Computed values

alpha-neodymium metaborate, substitutional N impurity at the O site, site 8f at 0.11 0.11 0.71; HSE06 (remark: 4f levels left out); (-1/0) thermodynamic transition level above the valence band edge 2.58 eV; (-1/0) thermodynamic transition level below the conduction band edge 4.81 eV
AlN(10-10) [P63mc] grown on BaAl2O4(10-10) [P6322], fit 2; r2SCAN+rVV10 with HSE06 band edges; valence band offset ΔE_v (positive if lower in BaAl2O4) 2.40 eV; conduction band offset ΔE_c (positive if lower in BaAl2O4) 2.41 eV
orthorhombic lanthanum indate; PET-OMat-S (machine-learned potential); cell volume per atom 14.5 Å³ per atom; vs expt.: volume 13.97 Å³/atom (295 K, diffraction)
PtO2(110) [Pnnm] covered by Ba2Nb5O9(001) [P4/mmm]; r2SCAN+rVV10 with HSE06 band edges (remark: this method failed a lab check: a barrier's change between two metals on one substrate); Φ_Bn 1.09 eV; Φ_Bp 1.02 eV
C28H36N12 (P-1, No. 2); r2SCAN+rVV10; closest C–H contact distance 1.08 angstrom; closest C–N contact distance 1.33 angstrom; d_NN(N–N) 1.33 angstrom
Ca2LaMoO6 (P-1, No. 2); r2SCAN+U; hull distance 96 meV atom⁻¹; mass per unit volume 4.54 g/cm^3
AgZnPdF6 (C2/c, No. 15); HSE06; calculated bandgap energy 1.77 eV
USbTe (P4/nmm, No. 129), substitutional Br impurity at the Te site, 1 in 8; r2SCAN (remark: doubtful: it includes the strain energy of another functional's geometry); substitutional energy -0.53 eV
MgHg2Zn3S6 (P3m1, No. 156), at 1 GPa; PET-MAD-S 1.6 (machine-learned potential); lowest zone-center optical phonon frequency (negative if imaginary) 20.04 cm⁻¹
Ba5Ge4 (C2/m); r2SCAN; elastic constant C44 30.6 GPa; elastic constant C55 16.6 GPa; elastic constant C66 20.7 GPa; elastic constant C15 -4.2 GPa; elastic constant C25 1.1 GPa; elastic constant C35 -12.7 GPa
KTlGeSeS2 (P-1, No. 2); r2SCAN+rVV10; energy separation ΔE to the next valence band 0.32 eV
Ir7Ni2 (P-31m, No. 162), on the lattice of Co7Ni2; HSE06; density of states within about 0.2 eV of the Fermi energy 0.649 states/eV per atom